First-principles data

Ni5Ge (C2/m, no. 12), under biaxial strain of +2% in the (100) plane by PET-OMat-S (machine-learned potential) => volume per atom 11.4 Å3/atom
MnIr5Al4(1 1 0) slab (P4/mmm, no. 123), top layer MnIr5Al4, then MnIr5Al4 by DFT (r2SCAN) => half the trace of the surface stress tensor (tensile positive) 4.2 N/m
In2PbSe(1 1 1) slab (I-42d, no. 122) by r2SCAN+rVV10 => surface energy 0.44 J/m2
cubic PdCu3(100) deposited on trigonal ZrS2(0001) by r2SCAN+rVV10 (remark: this method failed a lab check: work of separation) => work of separation per unit area 1.34 J/m2
Co2Ni3Ru (P4/mmm, no. 123) by PBEsol+DMFT => largest persistent d-electron local moment in the paramagnet 1.073 μB, max. d-shell μ_inst 1.673 μB, quasiparticle mass renormalization 2.434
K2AcScTe4 (P2/m) by r2SCAN+rVV10 => energy offset between the first and second valence bands 0.00 eV
Co2Al3 (P-3m1, no. 164), under biaxial strain of +2% in the (11-20) plane by DFT (r2SCAN) => N(E) within ~0.2 eV of EF 0.786 states/eV per atom, E_strain 9.572 meV/atom, ⟨σ∥⟩ (tension positive) 5.551 GPa
MoP (Pnma, no. 62) by hybrid DFT (HSE06) => volume per atom 14.2 Å3/atom; vs experimental value: MoP (P-6m2): volume 14.35 Å³/atom (diffraction)
SrZnCl4(0 0 1) slab (I41/a, no. 88), 14.3 Å thick film by DFT (r2SCAN) => calculated bandgap 5.20 eV
SrIn2P2 (P63/mmc, no. 194), hole-type charge carriers by r2SCAN with spin–orbit coupling (remark: The undoped crystal's own electrons and holes change the coefficient by 10 μV/K or more up to 10¹⁸ per cm³ at 900 K, and the second set's often at heavier doping and lower temperature too. Those values hang on the gap, and on giving electrons and holes the same relaxation time. r2SCAN usually makes a gap too narrow. HSE06 gives these bands a gap of 1.03 eV) => max. power factor/τ (T = 300 K) 3.0 ×10¹⁰ W/(m K² s), max. power factor/τ (T = 600 K) 7.6 ×10¹⁰ W/(m K² s), max. power factor/τ (T = 900 K) 12 ×10¹⁰ W/(m K² s)
beta-RbMnCl3·2H2O(0 0 1) slab, top layer H, then Cl by r2SCAN+U => atom-projected moment m of the Mn atoms closest to the surface 4.26 μB
K2Ga2As3 (P21/c), +1.5% uniaxial strain along [100] by DFT (r2SCAN) => volume per atom 26.4 Å3/atom; vs experimental value: unstrained K2Ga2As3 (P21/c): volume 25.95 Å³/atom (diffraction)
Sm2H4S (R-3m) by DFT (r2SCAN) => conduction-band effective mass 0.51 m_0
CaGaF6 (Fm-3m, no. 225) by DFT (r2SCAN) => total magnetic moment per atom 0.12 μB/atom
ordered Cd0.2Zn0.8Se (R3m, no. 160) by DFT (r2SCAN) => electron–LO-phonon coupling constant αe 0.386, electron polaron binding energy Ep 11 meV, polaronic electron mass 0.13 m_0, Fröhlich electron-phonon coupling parameter for holes 1.13, binding energy E_pol of a hole polaron 34 meV
LaAuO3 (Pbcm, no. 57), temp. 600 K by DFT (r2SCAN) => single-grain lattice thermal conductivity κl (a axis, 100 nm grain) 1.9 W/m-K, intragrain lattice thermal conductivity along b for a grain size of 100 nm 2.4 W/m-K, c-axis κph within one 100 nm crystallite 4.1 W/m-K
ordered Ge0.1875Si0.8125 (P1, no. 1), electrons as charge carriers by HSE06 with spin–orbit coupling => thermoelectric power (TEP) at 600 K with doping of 1e+18 per cubic centimetre -592 μV K⁻¹, thermoelectric power (TEP) at 600 K with doping of 1e+19 per cubic centimetre -395 μV K⁻¹, thermoelectric power (TEP) at 600 K with doping of 1e+20 per cubic centimetre -207 μV K⁻¹, thermoelectric power (TEP) at 600 K with doping of 1e+21 per cubic centimetre -74 μV K⁻¹
ordered RbKZnSi0.5Ge0.5 (Cm, no. 8), Cm atomic arrangement with 50% mixed pairs by DFT (r2SCAN) => theoretical density 3.057 g/cm3, average nearest-neighbour interatomic distance 2.975 angstrom, a-axis length 14.70 angstrom, cell length b 10.69 angstrom, unit-cell edge length c 10.02 angstrom, conventional unit cell angle β 96.19 deg
KUWO6 (Imma, no. 74) by hybrid DFT (HSE06) => maximum absolute local magnetic moment on U (atomic-sphere integration) 0.88 μB
alpha-NaFeO2-type SrHfN2 (R-3m), Nb on Hf's site by DD-RSH-CAM => charge-state transition level (0/+1) referenced to the VBM 1.27 eV, charge-state transition level (0/+1) under the CBM 0.00 eV
AgTe2S4 (C2/m, no. 12) by r2SCAN+rVV10 => DOS(EF) (with SOC) 0.05 per eV per atom
Sr2Mn3Bi2O2 (I4/mmm, no. 139) by DFT (r2SCAN) => DOS(EF) (with SOC) 0.18 per eV per atom
NiGe (Pmmn) by DFT (PBEsol) => bulk elastic modulus 158 GPa
PaAsTe (I4/mmm, no. 139) by hybrid DFT (HSE06) => maximum absolute local magnetic moment on Pa (atomic-sphere integration) 0.81 μB
Mg3NiRu2Sn3 (P-62m, no. 189) by DFT (r2SCAN) => Ni quadrupolar coupling magnitude 18.4 MHz, max. NQR freq. (Ni) 9.21 MHz, Ru-site Vzz 5.77 ×10²¹ V/m², asymmetry parameter of the electric field gradient at Ru 0.00, Ru quadrupolar coupling magnitude 64.2 MHz, max. NQR freq. (Ru) 19.3 MHz
CoNiB (Fdd2), Fe substituting for Co, 1 in 8 by r2SCAN+rVV10 (remark: doubtful: it includes the strain energy of another functional's geometry) => ΔE_sub 0.22 eV
SrAuScSe3 (P21/m, no. 11) by HSE06 with spin–orbit coupling => intrinsic conductivity per relaxation time σ/τ at room temperature along the least conductive axis 1.7e-05 ×10¹⁸ per Ω m s, intrinsic conductivity per relaxation time σ/τ at 600 K along the least conductive axis 0.0040 ×10¹⁸ per Ω m s, intrinsic conductivity per relaxation time σ/τ at 900 K along the least conductive axis 0.028 ×10¹⁸ per Ω m s
Ta2Ti2Ru (I4/mmm, no. 139) by PBEsol+DMFT => calculated bandgap 0.00 eV
TiAuIn (F-43m, no. 216) by DFT (r2SCAN) => wavenumber ν̃ of the most intense IR line 198 cm^-1, IR intensity of the most intense mode 533 km/mol, total infrared intensity 603 km/mol, highest LO frequency of the IR-active modes 213 cm^-1
W2Ti2GeSi7 (P4mm) by DFT (PBEsol) => N(E) within ~0.4 eV of EF 0.344 states/eV per atom
Ga3AsTe2Se (Cm, no. 8) by HSE06 with spin–orbit coupling => Seebeck coefficient α (undoped, direction of maximum σ, T = 900 K) -151 μV K⁻¹, intrinsic S at T = 900 K along the principal axis with the second-largest σ -652 μV K⁻¹, Seebeck coefficient α without doping (third most conductive axis, T = 900 K) -668 μV K⁻¹
RbFe2Br6 (C2, no. 5) by r2SCAN+U+rVV10 => formation enthalpy -0.95 eV/atom